Reported measurements

According to lab measurements, C3H5N5 (P21/c, 52 atoms per cell, 298 K, diffraction) has a conventional cell volume of 469 Å³.
According to lab measurements, CeGa4Os (Pmma, 36 atoms per cell, diffraction) has a conventional cell volume of 651 Å³.
According to lab measurements, Fe3O4 (inverse spinel, Fd-3m, 56 atoms per cell) has a conventional cell volume of 592 Å³.
In the laboratory, Sr (γ, bcc, Im-3m, 2 atoms per cell, above 605 C) shows a conventional cell volume of 113 Å³.